formula & method & unit cell volume [Å³] \\
\hline
C8H9N3O2 (P-1, Z = 2, 120 K, diffraction) & experiment & 400.9 \\
MgMn6Sn6 (P6/mmm, Z = 1, single crystal, XRD) & experiment & 238.8 \\
TaN (δ, fcc, Fm-3m, Z = 4) & experiment & 81.52 \\
Cu9Se4Cl6O14 (C2/m, Z = 2, diffraction) & experiment & 1061 \\
Mg9Si5 (β′, P63/m, 28 atoms per cell) & experiment & 537.9 \\
TlReO4 (P21/c, Z = 12, diffraction) & experiment & 1312 \\
NiGe (Pnma, Z = 4, diffraction) & experiment & 107.2 \\
Ru2MnSb (L21, Fm-3m, 16 atoms per cell, 298 K) & experiment & 238.4 \\
NdRhO3 (Pnma, 20 atoms per cell, 294 K, diffraction) & experiment & 240.3 \\
Tm4CdNi (F-43m, 96 atoms per cell, Guinier powder X-ray diffraction) & experiment & 2358 \\
Rh3Al (Cu3Au type, Pm-3m, 4 atoms per cell) & experiment & 55.22 \\
SrMnO3 (Pm-3m, 5 atoms per cell, polycrystal, 95.8% dense, 170 K, X-ray diffraction) & experiment & 54.82 \\
NaF (NaCl type, Fm-3m, 8 atoms per cell, derived from density with Avogadro number 6.2e23, from measured density) & experiment & 97.34 \\
ZrRe2 (MgZn2 type (C14), P63/mmc, 12 atoms per cell) & experiment & 207.4 \\
Cr2SiO4 (Fddd, 56 atoms per cell, diffraction) & experiment & 610 \\
CsTmZnSe3 (Cmcm, Z = 4, 153 K, diffraction) & experiment & 702.6 \\
Nb5Si3 (β, W5Si3 type (D8m), I4/mcm, Z = 4) & experiment & 508.9 \\
Al3Ti (I4/mmm, 8 atoms per cell, diffraction) & experiment & 127.5 \\
HgAl2Te4 (defect chalcopyrite (uncertain), I-4, 14 atoms per cell, 298 K) & experiment & 436.5 \\
CdAl2S4 (spinel, Fd-3m, Z = 8, high-pressure phase made at 4.5 GPa and 400 C) & experiment & 1074 \\
NiP2 (C2/c, 12 atoms per cell, diffraction) & experiment & 175.1 \\
PbRb2P4O12 (I-4, 38 atoms per cell) & experiment & 593 \\
Eu3OsO7 (Cmcm, Z = 4, diffraction) & experiment & 591.1 \\
Ti (β, bcc, Im-3m, 2 atoms per cell, high-temperature phase) & experiment & 36.37 \\